DFT results

* WMoCGe (No. 156): GGA-PBE cell volume per atom 13.2 Å3/atom
* B11 TiCu, (001) biaxial strain, ε = +2%: GGA-PBEsol cell volume per atom 14.1 Å3/atom [lab value: unstrained TiCu (P4/nmm): volume 14.22 Å³/atom (diffraction)]
* 1T-Nb$_{2}$CS$_{2}$: r²SCAN cell volume per atom 16.6 Å3/atom [lab value: volume 15.82 Å³/atom (diffraction)]
* defect chalcopyrite cadmium thiogallate: PET-OMAD-S (machine-learned potential) cell volume per atom 22.2 Å3/atom [lab value: volume 22.37 Å³/atom (diffraction)]
* Li2AuGa (F-43m): GGA-PBEsol cell volume per atom 14.4 Å3/atom [lab value: volume 14.81 Å³/atom (diffraction)]
* Mo3Re2C4 (R3m): r²SCAN cell volume per atom 10.8 Å3/atom
* AlB$_{2}$ (aluminum diboride) (No. 191): DFT-LDA cell volume per atom 8.3 Å3/atom
* TcBe$_{4}$C$_{3}$ (No. 166): r²SCAN cell volume per atom 7.6 Å3/atom
* Rb$_{6}$C$_{36}$ClF$_{5}$ (No. 6): r2SCAN+rVV10 cell volume per atom 12.5 Å3/atom
* CaLa$_{4}$Ni$_{2}$N$_{3}$ (No. 38): r²SCAN cell volume per atom 19.8 Å3/atom
* ζ′-Au$_{5}$Sn, +2.4% uniaxial deformation along [0001]: GGA-PBEsol cell volume per atom 18.0 Å3/atom [lab value: unstrained Au5Sn (R32): volume 17.88 Å³/atom (diffraction)]
* AlB$_{2}$N$_{3}$ (No. 119), (100) biaxial strain, ε = -1%: PET-OMat-S (machine-learned potential) cell volume per atom 7.3 Å3/atom
* Na2TeO3 (P21/c): r2SCAN+rVV10 cell volume per atom 14.5 Å3/atom [lab value: volume 14.67 Å³/atom (diffraction)]
* BaPb$_{2}$P$_{2}$ (No. 164): GGA-PBEsol cell volume per atom 29.5 Å3/atom
* WOCl$_{4}$ (tungsten(VI) oxytetrachloride) (No. 79): r2SCAN+rVV10 cell volume per atom 23.1 Å3/atom [lab value: volume 23.94 Å³/atom (diffraction)]
* B$_{2}$NAs (No. 115), (001) biaxial strain, ε = -1%: r²SCAN cell volume per atom 9.4 Å3/atom
* YSc3O6 (P63/m): GGA-PBE cell volume per atom 13.1 Å3/atom
* SrMg$_{3}$Si (No. 129): r²SCAN cell volume per atom 24.7 Å3/atom
* ZnBeSi$_{2}$O$_{6}$ (No. 148): r2SCAN+rVV10 cell volume per atom 12.5 Å3/atom
* KIrS$_{2}$ (No. 164): GGA-PBE cell volume per atom 20.8 Å3/atom
* TiAu$_{2}$Al (No. 225): GGA-PBEsol cell volume per atom 16.2 Å3/atom
* L12 Pt3Sn (Pm-3m): GGA-PBE cell volume per atom 16.7 Å3/atom [lab value: volume 16.00 Å³/atom (diffraction)]
* K2Te (Fm-3m), +2% biaxial strain in the (001) plane: GGA-PBE cell volume per atom 47.8 Å3/atom [lab value: unstrained K2Te (Fm-3m): volume 45.15 Å³/atom (diffraction)]
* rorisite (CaClF) (P4/nmm): r2SCAN+rVV10 cell volume per atom 16.8 Å3/atom [lab value: volume 17.23 Å³/atom (diffraction)]
* Pd$_{3}$W$_{4}$S$_{14}$ (No. 149): optB86b-vdW cell volume per atom 19.5 Å3/atom
* TaReMoP$_{3}$ (No. 174): r²SCAN cell volume per atom 14.7 Å3/atom
* Si2B3O4N3 (C2), no spin: r²SCAN cell volume per atom 11.1 Å3/atom
* PbBeF$_{4}$ (lead fluoroberyllate) (No. 82): r2SCAN+rVV10 cell volume per atom 11.7 Å3/atom [lab value: PbBeF4 (Pnma): volume 12.91 Å³/atom (diffraction)]
* ordered K$_{0.5}$Na$_{0.5}$Cl (No. 123): GGA-PBEsol cell volume per atom 26.6 Å3/atom
* LaRu$_{2}$Si$_{2}$ (No. 139): GGA-PBE cell volume per atom 17.9 Å3/atom
* MnCo$_{4}$Al$_{3}$ (No. 229): GGA-PBE cell volume per atom 11.6 Å3/atom
* Cu$_{3}$AlRh$_{2}$O$_{6}$ (No. 12): PET-OMAD-S (machine-learned potential) cell volume per atom 11.0 Å3/atom